Computed values

| formula | symmetry | case | method | remark | result | observed |
|---|---|---|---|---|---|---|
| S in place of Si at the interface of Y3Si5(0001) on Si(111) | - | 1.3×10¹⁴ per cm² | hybrid DFT (HSE06) | a lone dopant may differ; an idealized interface; the same calculation in r2SCAN failed its lab check | site energy w.r.t. the main interface site (substitutional, bulk-like Si) 2.78 eV; energy at the substitutional site in the third Si atomic layer relative to the main interface site 2.56 eV; dopant energy on the Si lattice site in the second Y₃Si₅ atomic layer from the interface, relative to the primary interface site 0.00 eV; dopant energy on the Si sublattice deep inside Y₃Si₅, relative to the primary interface site -0.06 eV | - |
| YCuSi₂ | P2₁/m, no. 11 | - | DFT (r2SCAN) | - | yttrium electric field gradient (Vzz) 2.37 ×10²¹ V/m²; Y quadrupolar asymmetry parameter ηQ 0.67; copper electric field gradient (Vzz) 0.97 ×10²¹ V/m²; Cu quadrupolar asymmetry parameter ηQ 0.55; unsigned quadrupole coupling constant (QCC) of Cu 5.14 MHz; highest NQR transition frequency for Cu 2.69 MHz | - |
| C₃₆H₃₂O₄ | P1̄, no. 2 | at 2 GPa | PET-OMat-S+D3(BJ) (machine-learned potential) | - | V/N 8.2 Å³/atom | C36H32O4 (P-1) at ambient pressure: volume 9.74 Å³/atom (293 K, diffraction) |
| Cu2ZnSnS4 | I-4 | +3% uniaxial strain along [001] | hybrid DFT (HSE06) | - | lowest ω_opt(Γ) (< 0 if imaginary) 76.23 cm^-1 | - |
| Al4PAs3 | P-4m2 | +2% biaxial strain in the (001) plane | DFT (r2SCAN) | - | V/N 22.7 Å³/atom | - |
| C₈H₆Br₂CuN₂ | C2/m, no. 12 | - | r²SCAN+rVV10 | - | shear modulus μ 9.6 GPa; Young's modulus of elasticity 25.1 GPa; lateral contraction ratio ν 0.31; density 2.69 g/cm³; incompressibility K 17.0 GPa; universal anisotropy 6.9 | - |
| ZnInGaTeSe₃ | P1, no. 1 | n-type carriers | HSE06+SOC | - | Seebeck coefficient at 900 K and a carrier concentration of 1e+18 cm⁻³ -432 uV/K; Seebeck coefficient at 900 K and a carrier concentration of 1e+19 cm⁻³ -245 uV/K; Seebeck coefficient at 900 K and a carrier concentration of 1e+20 cm⁻³ -119 uV/K | - |
| Y₂NiB₄O₁₀ | P2₁/c, no. 14 | at 300 K | r²SCAN+U | - | phonon frequency at 50% of cumulative κ_lat (grain size 100 nm) 116 cm^-1; phonon frequency at 90% of cumulative κ_lat (grain size 100 nm) 361 cm^-1 | - |
| post-perovskite CaPtO₃ | - | - | DFT (r2SCAN) | - | V/N 11.4 Å³/atom | volume 11.40 Å³/atom (diffraction) |
| Li5TlO4 | P42/nmc | Mg on Li's site, site 8f at 0.12 0.88 0.25 | r²SCAN with HSE06 band edges | further charges may be stable | number of singly occupied orbitals in the +1 charge state 0.00; number of singly occupied orbitals in the 0 charge state 1 | - |
| CuHfF6 | Fm-3m | - | hybrid DFT (HSE06) | - | computed bandgap 4.31 eV | - |
| BaCO₃ | Pmmn, no. 59 | Cuᵢ | r²SCAN with HSE06 band edges | further charges may be stable | (+2/+1) thermodynamic transition level above the valence band edge 1.09 eV; (+2/+1) thermodynamic transition level below the conduction band edge 5.38 eV; (+1/−1) thermodynamic transition level above the valence band edge 4.41 eV; (+1/−1) thermodynamic transition level below the conduction band edge 2.06 eV | - |
| LaAgO₂ | P6₃/mmc, no. 194 | - | DFT (r2SCAN) | without LO-TO splitting | highest Γ-point phonon frequency 621 cm^-1 | - |
| Na₂LiPdF₆ | P2₁/c, no. 14 | - | DFT (r2SCAN) | - | electron effective mass mn* (density of states) 17 m0; effective density of states in the conduction band at 300 K 1.8e+21 cm⁻³; energy of the next same-spin conduction band above the lowest conduction band 0.00 eV; absolute energy difference between the majority- and minority-spin conduction band edges 0.47 eV; valence-band hole effective mass 9.2 m0; hole density-of-states effective mass 5.3 m0 | - |
| LaYCu₂GeSi | P3m1, no. 156 | - | DFT (r2SCAN) | - | shear modulus μ 57.3 GPa; Young's modulus of elasticity 142 GPa; lateral contraction ratio ν 0.24; density 6.23 g/cm³; incompressibility K 89.7 GPa; universal anisotropy 0.43 | - |
| In0.1875Al0.8125As0.3125P0.6875/Ge on Ge(110) | - | - | HSE06+SOC | this method failed a lab check: barrier for electrons | conduction band offset Ec(second layer) − Ec(first layer) 0.0142 eV | - |